First-principles data

- NdCo12B6 (R-3m): r2SCAN Nd site magnetic moment without 4f moments -0.09 μ_B, B site magnetic moment without 4f moments -0.07 μ_B
- Ir3Zn8 (C2/m): r2SCAN interband ε2 averaged over 800–2500 nm 25
- Sc2PtSi2 (C2/m): r2SCAN modulus of hydrostatic compression 126 GPa
- sphalerite-type CdTe, Ga_Cd-As_Te pair: HSE06 (remark: shallow levels aren't counted) sole stable charge state q 0 e
- FeAs2(010) (Pnnm) grown on ZnO(11-20) (P63mc): r2SCAN+rVV10 work per unit area to separate the interface into two free surfaces 0.99 J m⁻², shortest interatomic distance across the interface 1.81 angstrom, interface dipole Δ 0.34 eV
- SrTl(111) (Pm-3m)/ScAl3C3(0001) (P63/mmc) interface: r2SCAN+rVV10 with HSE06 band edges (remark: this method failed a lab check: a barrier's change between two metals on one substrate) electron Schottky barrier 0.458 eV, hole Schottky barrier 0.272 eV
- Rb2B10O14(OH)4·H2O (P-1): r2SCAN m*_DOS (electrons) 0.57 m₀, effective conduction band density of states (300 K) 1.1e+19 cm⁻³, gap to the next-higher conduction band 0.77 eV, effective mass (holes) 13 m₀, valence band DOS mass 9.1 m₀, Nv at 300 K 6.8e+20 cm⁻³
- CoNi2Pt (I4/mmm): r2SCAN abs(m_spin) on Co (SOC) 2.04 μ_B, abs(m_spin) on Ni (SOC) 0.86 μ_B, abs(m_spin) on Pt (SOC) 0.40 μ_B, total ms (with SOC) 3.89 μB per formula unit
- F-43m ScNiSb(110) on Pnma GeS(001): r2SCAN+rVV10 with HSE06 band edges ΔEv (ScNiSb relative to GeS) 0.475 eV, ΔEc (ScNiSb relative to GeS) -0.853 eV
- Ag2CdSnSe2S2 (Fmm2), v_S defect, in the growth regime where the defect forms most readily: r2SCAN+rVV10 with HSE06 band edges (remark: further charges may be stable) formation energy in the +2 charge state with the Fermi level at the valence band maximum 1.43 eV, formation energy in the +1 charge state with the Fermi level at the valence band maximum 1.90 eV, formation energy in the 0 charge state with the Fermi level at the valence band maximum 1.68 eV
- Y2MoRu3 (P63/mmc), spin-orbit: if heavy: phonons alone in r2SCAN, at 300 K resistivity due to electron-phonon scattering at 300 K 56.99 micro-ohm cm, electron MFP at 300 K (r²SCAN, incl. SOC correction if any) 3.5 nm
- Cu3NiTe3Se (R3m): r2SCAN enthalpy of formation -0.10 eV/atom
- MgMnTe2 (P-4m2): r2SCAN+rVV10 (remark: without LO-TO splitting) ω_max(Γ) 266 cm⁻¹
- YPt2Zn (Pnma): r2SCAN Im ε_inter at ħω = 3 eV 15, Im ε_inter at ħω = 5 eV 6.4
- V4PtGa3 (P-4m2), double counting: fixed, bands: pbesol, kelvin: 600: PBEsol+DMFT at 600 K with a fixed double counting, paramagnetic Eg (DMFT, paramagnetic) 0.0 eV, DMFT mass enhancement 1.47, coefficient of the T-linear electronic heat capacity per formula unit in DMFT 36.2 mJ/(mol K²), largest dynamically screened local magnetic moment along a single axis in the paramagnetic phase (DMFT) 0.46 μ_B, highest DMFT-calculated instantaneous local moment along the quantization axis 1.95 μ_B
- pyrochlore Nd2Zr2O7: r2SCAN+D4 atomic volume 13.9 Å^3/atom [measured: volume 13.86 Å³/atom (diffraction)]
- GdAgIn (P-62m): MGGAC total magnetic moment per atom 2.48 μB per atom
- Y2BiNiO6 (P1): r2SCAN+U+rVV10 signed distance to the hull of all other phases (positive above) 60 meV per atom
- monazite-type LaVO4: r2SCAN computed lowest direct bandgap 4.03 eV
- Hf(CN2)2 (C2/c): HSE06 computed lowest direct bandgap 3.84 eV
- LaVO2(IO3)4·H2O (P21): r2SCAN EFG tensor eigenvalue Vzz for La 11.5 ×10²¹ V/m², ηQ(La) 0.40, magnitude of e²qQ/h at the La site 57.4 MHz, maximum lanthanum nuclear quadrupole resonance (NQR) frequency 12.1 MHz, EFG tensor eigenvalue Vzz for V -7.18 ×10²¹ V/m², ηQ(V) 0.70
- CmSeBr (P21/c): r2SCAN+rVV10 absolute local spin moment on curium including SOC 6.59 μ_B
- HfZr4Se10 (C2/m), sheet, 2 layers: PET-OMat-S+D3(BJ) (machine-learned potential) energy of cleavage 0.47 J m⁻²
- Ba3Sc4O9 (R-3): GW (G₀W₀@r2SCAN) computed lowest direct bandgap 5.88 eV, Z_VBM 0.76, quasiparticle weight at the conduction band minimum 0.82, bandgap calculated with spin–orbit coupling (SOC) 5.63 eV, computed smallest direct gap including spin–orbit coupling (SOC) 5.88 eV
- Hf2RuPt5 (Pbam): r2SCAN shortest Hf–Pt distance 2.77 angstrom, shortest Hf–Ru distance 2.77 angstrom, Pt–Pt nearest-neighbor distance 2.80 angstrom
- ordered MgIn1.5Ga0.5 (Pmm2): r2SCAN (remark: elastically unstable) single-crystal elastic constant C44 17.5 GPa, single-crystal elastic constant C55 -4.2 GPa, single-crystal elastic constant C66 17.3 GPa
- Y2PdZn3 (Pmm2): r2SCAN density of states at the Fermi energy 0.59 per eV per atom
- HP-KB3O5 (C2/c): r2SCAN electron m* at 6° relative to [101] 0.55 m₀, electron effective mass along b 0.69 m₀, electron m* at 2° relative to [10−1] 0.77 m₀
- FeTi5N6 (C2/m): r2SCAN modulus of rigidity 183 GPa, Young's modulus 451 GPa, Poisson's ratio σ 0.24, crystallographic density Dx 5.54 g/cm^3, modulus of hydrostatic compression 284 GPa, universal anisotropy factor AU 0.04
- V3Rh5 (Amm2): PET-MAD-S 1.6 (machine-learned potential) enthalpy of formation -0.42 eV/atom
- Rb2SrBeH6 (Pmc21): r2SCAN crystallographic density Dx 2.65 g/cm^3, signed distance to the hull of all other phases (positive above) 42 meV per atom, cohesive energy per atom 2.52 eV/atom
- CsLi2Cd2Cl7 (I4/mmm): r2SCAN+rVV10 magnitude of e²qQ/h at the Li site 0.038 MHz, maximum lithium nuclear quadrupole resonance (NQR) frequency 0.019 MHz, EFG tensor eigenvalue Vzz for Cd -2.69 ×10²¹ V/m², ηQ(Cd) 0.00